First-principles data

RhRu2Sb3S3 in Pc, no. 7 by DFT (PBE) -> crystal density 7.40 g cm⁻³, crystal binding energy relative to isolated atoms 4.50 eV/atom
Janus SnSSe in P3m1, no. 156, free-standing 2D crystal, 3-layer slab by PET-OMAD-S+D3(BJ) (machine-learned potential) -> cleavage energy Ecl 0.57 J/m^2
CsZrBrCl6 in P-1 by an optimally tuned hybrid (PBE-based) -> tuned fraction of short-range exact exchange 44.1 %, position variance ⟨r²⟩ − ⟨r⟩² of the tuning Wannier function 1.45 Å²
0.5-micrometre layer of Ga4As3P containing 1 × 10¹⁵ dopant atoms per cubic centimetre by diode avalanche simulation with ionisation coefficients from HSE06-matched PBE bands and PBE phonons -> breakdown voltage 20.7 V
gallium vanadium oxide (GaV2O4) in I4_1/amd, no. 141 by r²SCAN+U -> largest atom-resolved magnetic moment 1.83 μ_B, unsigned degree of spin polarisation at EF 0.0 %
c-GaN with 10^16.5 cm⁻³ of Mg incorporated during growth (1400 °C, anion share 1, 10^−1 bar hydrogen) and a subsequent anneal at 900 °C by HSE (33% exact exchange) (remark: hydrogen from H2 or its compound with the anion, whichever gives it the lower chemical potential) -> acceptor ionization energy 0.351 eV
Ti2NbCN2 in I4mm, no. 107 by DFT (PBEsol) (remark: without LO-TO splitting) -> top zone-centre optical mode 669 cm-1
calcium actinium telluride (CaAc2Te7) in Pmmn, no. 59 by r²SCAN+rVV10 -> lowest plasma energy Ep over electric-field directions 0.13 eV, flat-surface solar absorptance 46 %, −ε′/ε″ (555 nm) 0.59, optical reflectance for 555 nm light 62 %, ΔR between polarizations at 555 nm 57 points
layered LiNbO2, +1.5% (0001) biaxial strain, out-of-plane dimension fixed by DFT (PBEsol) -> total energy per atom referenced to zero strain 6.667 meV per atom, avg. in-plane stress (+ = tension) 7.960 GPa
strontium tantalum fluoride (SrTaF7) in R3m, no. 160 by PBE0 -> average volume per atom 17.7 Å³ per atom
BaSrNb2O6 in Fm-3m, pH: 7 by a Pourbaix diagram (r²SCAN, with tabulated energies of ions and oxides) -> ΔG_pbx (pH 7, 1.23 V) 0.46 eV/atom, fraction of non-O, non-H atoms dissolved or released as gas at pH 7 and 1.23 V 38 %, PBR based on oxygen-containing solid products (pH 7, 1.23 V) 0.8
K-Au compound K2Au in Fm-3m, no. 225, wavelength: 633, thickness: 10 by DFT (PBE) -> lowest plasma energy Ep over electric-field directions 2.36 eV, width of the transparency window above the lowest plasmon 0.50 eV, optical reflectance for 633 nm light 49 %, −ε′/ε″ (633 nm) 0.77, CIE 1976 lightness (L*) 67, a* value 2